Computed values

CuSbS2(001) [Pnma]/SrNb2O6(011) [P2_1/c] stack / r2SCAN+rVV10 / work of interfacial separation 0.61 J/m^2 / minimum atom–atom distance between film and substrate 1.97 Å / dipole-induced potential shift at the interface 1.21 eV
Pd3RhCa2Ge4 [P-4m2] / DFT (r2SCAN) / small-sphere absorption in water over the 400–700 nm range 29 μm²/μm³ / small-sphere absorption in water over the 700–1350 nm range 4.7 μm²/μm³
BaPb2C2O6F2 [R-3m], (0001)-oriented surface, Pb-terminated, with CO3 beneath, from the bulk band edges / r2SCAN+rVV10 / surface electron affinity (EA) 0.8 eV
Th3Si2 [P4/mbm] / revPBE / E_form -0.7 eV atom⁻¹ [experiment: formation enthalpy = -284.9 kJ/mol (tetragonal, 298 K)]
Pt2Ni6LaCaB2 [P6/mmm] / DFT (r2SCAN) / imaginary part of the dielectric constant due to interband transitions at 0.5 eV 79 / imaginary part of the dielectric constant due to interband transitions at 0.75 eV 47 / imaginary part of the dielectric constant due to interband transitions at 1 eV 36 / imaginary part of the dielectric constant due to interband transitions at 1.25 eV 23 / imaginary part of the dielectric constant due to interband transitions at 1.5 eV 20 / imaginary part of the dielectric constant due to interband transitions at 2 eV 20
CdSe(11-20) [P6_3mc]/Ba4Sb2O(101) [I4/mmm] / r2SCAN+rVV10 with HSE06 band edges / valence band offset of CdSe with respect to Ba4Sb2O -1.55 eV / conduction band offset of CdSe with respect to Ba4Sb2O -1.05 eV
Zn4PdMg [F-43m] / DFT (r2SCAN) / calculated E_gap 0.0 eV
InAgYGd [F-43m] / DFT (r2SCAN) / nearest-neighbour bond length d(Gd–Ag) 3.22 Å / nearest-neighbour bond length d(Gd–In) 3.22 Å / nearest-neighbour bond length d(Y–Ag) 3.22 Å
RhAlCdO4 [P4_122] / DFT (r2SCAN) / V_zz(Cd) 1.55 ×10²¹ V/m² / Cd quadrupolar asymmetry parameter η_Q 0.64 / V_zz(Al) -1.25 ×10²¹ V/m² / Al quadrupolar asymmetry parameter η_Q 0.23 / magnitude of C_Q(Al) 4.43 MHz / highest NQR transition frequency for Al 1.32 MHz
U3CuO10 [P-1], 300 K / DFT (r2SCAN) / lattice thermal conductivity along the a axis 4.2 W/(m·K) / lattice contribution to the b-axis thermal conductivity 3.6 W/(m·K) / lattice thermal conductivity along [001] 4.6 W/(m·K)
Ta5Ti5Ge6 [Amm2] / DFT (r2SCAN) / D(E_F) 0.67 per eV per atom
Ni7Si [Fm-3m] / DFT (r2SCAN) / maximum local magnetic moment 0.87 Bohr magnetons / J_s 0.51 T / modulus of the electron spin polarization P(E_F) 64 % / E(lowest non-FM order) − E(FM) 32 meV per magnetic atom
MgBa2B6O12 [R-3], vacancy on the O sublattice, Wyckoff site 18f, x = 0.05, y = 0.22, z = 0.41, optimal growth conditions for forming this defect / r2SCAN with HSE06 band edges / formation energy in the +2 charge state with the Fermi level at the valence band maximum -4.50 eV / formation energy in the 0 charge state with the Fermi level at the valence band maximum 1.60 eV / formation energy in the -1 charge state with the Fermi level at the valence band maximum 7.41 eV / formation energy in the -2 charge state with the Fermi level at the valence band maximum 13.87 eV
RbGeVBr6 [P312] / r2SCAN+U+rVV10 / J_s 0.076 T
CrBiCa2O6 [P2_1/m], 600 K / r2SCAN+U / 100 × F_cubic/F_harmonic at classical thermal displacements 23 / percent of heat-carrying phonon scattering due to four-phonon processes 19 / coherence contribution to lattice thermal conductivity in percent 34
CsBa2Cr2F11 [I4/mmm], (103) surface, ending in half a plane of F over 2 F, from the bulk band edges / r2SCAN+U / surface electron affinity (EA) 2.4 eV
NiFe2Mo [P4/mmm] / DFT (r2SCAN) / D(E_F) 0.62 per eV per atom
PtNiMg2 [Fm-3m] / DFT (r2SCAN) / D(E_F) 0.34 per eV per atom
In2Cu [I4_1/acd] / SOGGA / N(E) within ~0.4 eV of E_F 0.306 states/eV per atom
Cd2ZnSeTe2 [Cm], (010) surface, 8.8 Å film / DFT (r2SCAN) / specific surface energy 0.3 J/m^2
La2B4O9 [P-1] / DFT (r2SCAN) / upper limit of the phonon spectrum 1402 cm^-1 / maximum longitudinal phonon frequency at the Gamma point 1402 cm^-1 / average phonon frequency ⟨ω⟩ 565 cm^-1 / Debye temperature from the first moment of the phonon density of states 1084 K / width of the widest forbidden frequency range between phonon bands 48 cm^-1 / phonon zero-point energy E_ZP 105.1 meV atom⁻¹
HfGeO4 [I4_1/a], under biaxial strain of +2.4% in the (001) plane, other dimensions fixed / DFT (r2SCAN) / minimum optical phonon frequency ω_min at the Γ point (imaginary modes negative) 131.5 cm^-1 / ⟨ε_∞⟩ 4.415 / direction-averaged n(0) 2.101 / birefringence Δn (n_e − n_o) -0.075
PdTl2As4Se6S2 [P-1] / r2SCAN+rVV10 / E_form -0.2 eV atom⁻¹
MgCa [Pm-3m] / hybrid DFT (HSE06) / elastic stiffness constant C44 27.03 GPa / Poisson's ratio from the Hill-averaged bulk and shear moduli 0.245 / longitudinal wave speed c_L in a polycrystal 5.230 km/s / shear sound speed (polycrystalline) 3.039 km/s / Θ_D (elastic) 317.0 K
MoO2(100) [P4_2/mnm]/RuAs2(010) [Pnnm] stack / r2SCAN+rVV10 (remark: this method failed a lab check: work of separation) / work of interfacial separation 0.76 J/m^2
Au3Zr2Mg [P4/mmm] / DFT-PBEsol / V/N 18 Å³ per atom
CrGeWO6 [P4_2nm] / r2SCAN+U / vibrational free energy at 50 K 79 meV atom⁻¹ / vibrational free energy at 100 K 78 meV atom⁻¹ / vibrational free energy at 200 K 72 meV atom⁻¹ / vibrational free energy at 298 K 60 meV atom⁻¹ / vibrational free energy at 600 K -10 meV atom⁻¹ / vibrational free energy at 1000 K -158 meV atom⁻¹
Pd5RhBa12 [C2/m] / r2SCAN+rVV10 / D(E_F) 0.34 per eV per atom
Aurivillius-phase Nb2Bi2SrO9 [Cmc2_1], (110)-oriented surface, O-terminated, with O, Bi and NbO beneath, from the bulk band edges / DFT (r2SCAN) / surface electron affinity (EA) 4.0 eV
NiGeAs4 [P2_1/c] / hybrid DFT (HSE06) / calculated E_gap 0.0 eV
In3Rh3Ge4 [Im-3m] / DFT (r2SCAN) / E_form -0.4 eV atom⁻¹
C8H4N2 [P2_1/c] / HSE06+D3 / a 3.918 Å / cell length b 6.957 Å / c-axis lattice parameter 11.88 Å / mass density 1.332 g cm⁻³ / mean NN distance 1.147 Å / ∠(a, c) of the conventional cell 99.41 deg [experiment: a = 3.868, b = 7.08, c = 12.127 Å (single crystal, 293 K, single-crystal diffraction, on the paper's own axes)]